{"formula": "InTe", "sg": "Fm-3m", "xc": "DFT-PBEsol", "average linear thermal expansion coefficient at 300 K [×10⁻⁶ K⁻¹]": 20.50, "average Grüneisen parameter at 300 K": 2.165, "C_p(300 K) [J/(mol K)]": 51.70, "absolute entropy at 298.15 K [J/(mol K)]": 98.38, "measured": "InTe (I4/mcm): heat capacity = 50.68 J/(mol K) (298.15 K, adiabatic calorimetry), standard entropy = 105.7 J/(mol K) (298 K)"}
{"formula": "B2 iron monosilicide (FeSi)", "xc": "DFT-PBEsol", "average linear thermal expansion coefficient at 300 K [×10⁻⁶ K⁻¹]": 9.027, "average Grüneisen parameter at 300 K": 2.050, "C_p(300 K) [J/(mol K)]": 42.90, "absolute entropy at 298.15 K [J/(mol K)]": 38.90, "measured": "FeSi (P213): linear thermal expansion coefficient = 15.7 10⁻⁶/K (polycrystal, 273 K, dilatometry), heat capacity = 11.4 cal/(mol K) (298 K), standard entropy = 11 cal/(mol K) (298 K)"}
{"formula": "vanadium tungsten nitride V5WN6", "sg": "P-62m", "xc": "DFT-r2SCAN", "average linear thermal expansion coefficient at 300 K [×10⁻⁶ K⁻¹]": 4.444, "average Grüneisen parameter at 300 K": 1.523, "C_p(300 K) [J/(mol K)]": 202.8, "absolute entropy at 298.15 K [J/(mol K)]": 137.8}
{"formula": "GaCuO2", "sg": "C2/m", "xc": "DFT-r2SCAN", "average linear thermal expansion coefficient at 300 K [×10⁻⁶ K⁻¹]": 6.234, "average Grüneisen parameter at 300 K": 1.072, "C_p(300 K) [J/(mol K)]": 77.08, "absolute entropy at 298.15 K [J/(mol K)]": 81.00, "measured": "GaCuO2 (R-3m): standard entropy = 83.3 J/(mol K) (298 K)"}
{"formula": "yttria (Y2O3)", "sg": "R-3c", "xc": "PET-OMAD-S (machine-learned potential)", "average linear thermal expansion coefficient at 300 K [×10⁻⁶ K⁻¹]": 7.701, "average Grüneisen parameter at 300 K": 1.404, "C_p(300 K) [J/(mol K)]": 103.05, "absolute entropy at 298.15 K [J/(mol K)]": 101.75, "measured": "Y2O3 (C-type rare earth, Ia-3): linear thermal expansion coefficient = 8.1 10⁻⁶/K (298 to 933 K, approximate common value for several sesquioxides); Y2O3 (Ia-3): heat capacity = 103.1 J/(mol K); Y2O3 (bcc, Ia-3): Grüneisen parameter = 1.09 (high-temperature limit, thermal expansion data); Y2O3 (cubic, Ia-3): standard entropy = 99 J/(mol K) (298 K)"}
{"formula": "barium copper oxide BaCu2O2", "sg": "I41/amd", "xc": "DFT-PBEsol", "average linear thermal expansion coefficient at 300 K [×10⁻⁶ K⁻¹]": 8.328, "average Grüneisen parameter at 300 K": 0.827, "C_p(300 K) [J/(mol K)]": 107.75, "absolute entropy at 298.15 K [J/(mol K)]": 163.10}
{"formula": "ilmenite-type magnesium metagermanate (MgGeO3)", "xc": "DFT-PBEsol", "average linear thermal expansion coefficient at 300 K [×10⁻⁶ K⁻¹]": 7.494, "α_⊥c(300 K) [×10⁻⁶ K⁻¹]": 6.677, "α_c at 300 K [×10⁻⁶ K⁻¹]": 9.129, "average Grüneisen parameter at 300 K": 1.300, "C_p(300 K) [J/(mol K)]": 90.30, "absolute entropy at 298.15 K [J/(mol K)]": 71.20, "measured": "linear thermal expansion coefficient = 7.77 10⁻⁶/K (333 K, X-ray powder diffraction), linear thermal expansion coefficient = 6.84 10⁻⁶/K (in the basal plane, 315 K, X-ray powder diffraction); MgGeO3 (phase not stated): standard entropy = 70.5 J/(mol K) (298 K)"}
{"formula": "hafnium germanide HfGe", "sg": "Fm-3m", "xc": "PET-OMAD-S (machine-learned potential)", "average linear thermal expansion coefficient at 300 K [×10⁻⁶ K⁻¹]": 8.446, "average Grüneisen parameter at 300 K": 1.513, "C_p(300 K) [J/(mol K)]": 47.78, "absolute entropy at 298.15 K [J/(mol K)]": 68.76}
{"formula": "A15 Mo3Sn", "sg": "Pm-3n", "xc": "DFT-r2SCAN", "average linear thermal expansion coefficient at 300 K [×10⁻⁶ K⁻¹]": 6.473, "average Grüneisen parameter at 300 K": 1.888, "C_p(300 K) [J/(mol K)]": 95.88, "absolute entropy at 298.15 K [J/(mol K)]": 122.16}
{"formula": "zinc blende gallium(III) nitride (GaN)", "xc": "DFT-PBEsol", "average linear thermal expansion coefficient at 300 K [×10⁻⁶ K⁻¹]": 3.887, "average Grüneisen parameter at 300 K": 0.847, "C_p(300 K) [J/(mol K)]": 35.58, "absolute entropy at 298.15 K [J/(mol K)]": 32.78, "measured": "GaN (P63mc): heat capacity = 35.4 J/(mol K) (single crystal, 298 K, DSC), standard entropy = 36.5 J/(mol K) (powder, 298 K, heat-capacity calorimetry); GaN (hexagonal, P63mc): linear thermal expansion coefficient = 5.59 10⁻⁶/K (used for in-plane mismatch)"}
{"formula": "hexagonal close-packed calcium (Ca)", "xc": "DFT-PBEsol", "average linear thermal expansion coefficient at 300 K [×10⁻⁶ K⁻¹]": 19.26, "average Grüneisen parameter at 300 K": 1.018, "C_p(300 K) [J/(mol K)]": 25.66, "absolute entropy at 298.15 K [J/(mol K)]": 42.65, "measured": "Ca (Fm-3m): Grüneisen parameter = 1.1; Ca (fcc, Fm-3m): heat capacity = 25 J/(mol K); Ca (α, Fm-3m): linear thermal expansion coefficient = 22.3 10⁻⁶/K (293 to 573 K), standard entropy = 41.42 J/(mol K) (298.15 K)"}
{"formula": "intermetallic LuAl", "sg": "Pm-3m", "xc": "PET-OMAD-S (machine-learned potential)", "average linear thermal expansion coefficient at 300 K [×10⁻⁶ K⁻¹]": 13.17, "average Grüneisen parameter at 300 K": 1.559, "C_p(300 K) [J/(mol K)]": 47.88, "absolute entropy at 298.15 K [J/(mol K)]": 74.66}
{"formula": "nickel rhodium silicide Ni3RhSi8", "sg": "Pm-3m", "xc": "PET-OMAD-S (machine-learned potential)", "average linear thermal expansion coefficient at 300 K [×10⁻⁶ K⁻¹]": 9.971, "average Grüneisen parameter at 300 K": 1.770, "C_p(300 K) [J/(mol K)]": 260.8, "absolute entropy at 298.15 K [J/(mol K)]": 257.6}
{"formula": "zinc blende boron phosphide (BP)", "xc": "PET-OMAD-S (machine-learned potential)", "average linear thermal expansion coefficient at 300 K [×10⁻⁶ K⁻¹]": 2.850, "average Grüneisen parameter at 300 K": 0.628, "C_p(300 K) [J/(mol K)]": 30.26, "absolute entropy at 298.15 K [J/(mol K)]": 21.38, "measured": "linear thermal expansion coefficient = 3.65 10⁻⁶/K (zincblende), heat capacity = 29.6 J/(mol K) (300 K), standard entropy = 26.8 J/(mol K) (zincblende, 298.15 K)"}
{"formula": "Pt4Ti4SiGe3", "sg": "P-43m", "xc": "DFT-PBEsol", "average linear thermal expansion coefficient at 300 K [×10⁻⁶ K⁻¹]": 6.810, "average Grüneisen parameter at 300 K": 1.577, "C_p(300 K) [J/(mol K)]": 277.0, "absolute entropy at 298.15 K [J/(mol K)]": 351.1}
{"formula": "B2 TiRu", "sg": "Pm-3m", "xc": "DFT-r2SCAN", "average linear thermal expansion coefficient at 300 K [×10⁻⁶ K⁻¹]": 6.176, "average Grüneisen parameter at 300 K": 1.629, "C_p(300 K) [J/(mol K)]": 46.02, "absolute entropy at 298.15 K [J/(mol K)]": 51.82}
{"formula": "Ca3HgF8", "sg": "Pm-3m", "xc": "DFT-r2SCAN", "average linear thermal expansion coefficient at 300 K [×10⁻⁶ K⁻¹]": 16.59, "average Grüneisen parameter at 300 K": 1.765, "C_p(300 K) [J/(mol K)]": 271.4, "absolute entropy at 298.15 K [J/(mol K)]": 296.6}
{"formula": "Zr2Si2SeS", "sg": "P4mm", "xc": "DFT-r2SCAN", "average linear thermal expansion coefficient at 300 K [×10⁻⁶ K⁻¹]": 10.87, "average Grüneisen parameter at 300 K": 1.107, "C_p(300 K) [J/(mol K)]": 135.24, "absolute entropy at 298.15 K [J/(mol K)]": 151.14}
{"formula": "tetragonal LaVO4", "sg": "I41/amd", "xc": "DFT-r2SCAN", "average linear thermal expansion coefficient at 300 K [×10⁻⁶ K⁻¹]": 2.967, "average Grüneisen parameter at 300 K": 0.484, "C_p(300 K) [J/(mol K)]": 113.16, "absolute entropy at 298.15 K [J/(mol K)]": 125.64, "measured": "LaVO4 (P21/c): linear thermal expansion coefficient = 9.74 10⁻⁶/K (303 to 1173 K, high-temperature powder XRD)"}
{"formula": "rock-salt SrSe", "sg": "Fm-3m", "xc": "DFT-PBEsol", "average linear thermal expansion coefficient at 300 K [×10⁻⁶ K⁻¹]": 14.43, "average Grüneisen parameter at 300 K": 1.456, "C_p(300 K) [J/(mol K)]": 49.42, "absolute entropy at 298.15 K [J/(mol K)]": 81.18}
{"formula": "intermetallic RuZr", "sg": "R-3m", "xc": "DFT-PBEsol", "average linear thermal expansion coefficient at 300 K [×10⁻⁶ K⁻¹]": 6.378, "average Grüneisen parameter at 300 K": 1.636, "C_p(300 K) [J/(mol K)]": 47.90, "absolute entropy at 298.15 K [J/(mol K)]": 63.22}
{"formula": "rock-salt CsF", "sg": "Fm-3m", "xc": "PET-OMAD-S (machine-learned potential)", "average linear thermal expansion coefficient at 300 K [×10⁻⁶ K⁻¹]": 36.78, "average Grüneisen parameter at 300 K": 1.816, "C_p(300 K) [J/(mol K)]": 51.56, "absolute entropy at 298.15 K [J/(mol K)]": 94.02, "measured": "linear thermal expansion coefficient = 31.7 10⁻⁶/K (B1, 303 to 348 K), Grüneisen parameter = 1.49 (expansion), heat capacity = 50.66 J/(mol K) (B1, 298 K), standard entropy = 92.8 J/(mol K) (298.15 K, evaluated compilation)"}
{"formula": "intermetallic VCr", "sg": "Pm-3m", "xc": "DFT-r2SCAN", "average linear thermal expansion coefficient at 300 K [×10⁻⁶ K⁻¹]": 7.194, "average Grüneisen parameter at 300 K": 1.660, "C_p(300 K) [J/(mol K)]": 46.00, "absolute entropy at 298.15 K [J/(mol K)]": 48.22}
{"formula": "rutile stannic oxide (SnO2)", "sg": "P42/mnm", "xc": "DFT-r2SCAN", "average linear thermal expansion coefficient at 300 K [×10⁻⁶ K⁻¹]": 3.316, "average Grüneisen parameter at 300 K": 0.805, "C_p(300 K) [J/(mol K)]": 55.32, "absolute entropy at 298.15 K [J/(mol K)]": 51.69, "measured": "linear thermal expansion coefficient = 4 10⁻⁶/K (tetragonal), Grüneisen parameter = 0.892 (rutile, 298 K, thermodynamic, from measured expansion, bulk modulus and heat capacity), heat capacity = 52.59 J/(mol K) (298.15 K, evaluated compilation), standard entropy = 49 J/(mol K) (298 K)"}
{"formula": "titanium gallium nitride Ti3GaN4", "sg": "Pm-3m", "xc": "DFT-PBEsol", "average linear thermal expansion coefficient at 300 K [×10⁻⁶ K⁻¹]": 8.211, "average Grüneisen parameter at 300 K": 1.933, "C_p(300 K) [J/(mol K)]": 157.36, "absolute entropy at 298.15 K [J/(mol K)]": 140.32}
{"formula": "strontium peroxide (SrO2)", "sg": "C2/c", "xc": "PET-OMAD-S (machine-learned potential)", "average linear thermal expansion coefficient at 300 K [×10⁻⁶ K⁻¹]": 16.71, "average Grüneisen parameter at 300 K": 1.556, "C_p(300 K) [J/(mol K)]": 64.29, "absolute entropy at 298.15 K [J/(mol K)]": 76.14, "measured": "SrO2 (I4/mmm): heat capacity = 69 J/(mol K) (298 K), standard entropy = 13 cal/(mol K) (single crystal, 298 K)"}
{"formula": "WGe3O8", "sg": "Immm", "xc": "DFT-PBEsol", "average linear thermal expansion coefficient at 300 K [×10⁻⁶ K⁻¹]": 7.992, "average Grüneisen parameter at 300 K": 1.510, "C_p(300 K) [J/(mol K)]": 227.5, "absolute entropy at 298.15 K [J/(mol K)]": 198.4}
{"formula": "calcite lutetium borate (LuBO3)", "sg": "R-3c", "xc": "DFT-PBEsol", "average linear thermal expansion coefficient at 300 K [×10⁻⁶ K⁻¹]": 2.230, "average Grüneisen parameter at 300 K": 0.409, "C_p(300 K) [J/(mol K)]": 82.55, "absolute entropy at 298.15 K [J/(mol K)]": 90.25, "measured": "linear thermal expansion coefficient = -0.33 10⁻⁶/K (in the basal plane, 293 K, high-temperature powder XRD)"}
{"formula": "iridium boride Ir2B3", "sg": "P63/mmc", "xc": "PET-OMAD-S (machine-learned potential)", "remark": "doubtful: differences from other cells or methods may come from unequal k-meshes, smearings or other settings", "average linear thermal expansion coefficient at 300 K [×10⁻⁶ K⁻¹]": 7.375, "average Grüneisen parameter at 300 K": 1.970, "absolute entropy at 298.15 K [J/(mol K)]": 101.35}
{"formula": "B2 HgLi", "xc": "PET-OMAD-S (machine-learned potential)", "average linear thermal expansion coefficient at 300 K [×10⁻⁶ K⁻¹]": 38.96, "average Grüneisen parameter at 300 K": 2.007, "C_p(300 K) [J/(mol K)]": 48.86, "absolute entropy at 298.15 K [J/(mol K)]": 78.78}
{"formula": "calcite-type scandium borate (ScBO3)", "sg": "R-3c", "xc": "PET-OMAD-S (machine-learned potential)", "average linear thermal expansion coefficient at 300 K [×10⁻⁶ K⁻¹]": 5.627, "average Grüneisen parameter at 300 K": 1.011, "C_p(300 K) [J/(mol K)]": 80.70, "absolute entropy at 298.15 K [J/(mol K)]": 70.60, "measured": "linear thermal expansion coefficient = 1.24 10⁻⁶/K (calcite type, in the basal plane, 298 K)"}
{"formula": "intermetallic Al2Ir", "sg": "P4/mmm", "xc": "DFT-PBEsol", "average linear thermal expansion coefficient at 300 K [×10⁻⁶ K⁻¹]": 6.610, "average Grüneisen parameter at 300 K": 1.357, "C_p(300 K) [J/(mol K)]": 68.37, "absolute entropy at 298.15 K [J/(mol K)]": 88.05}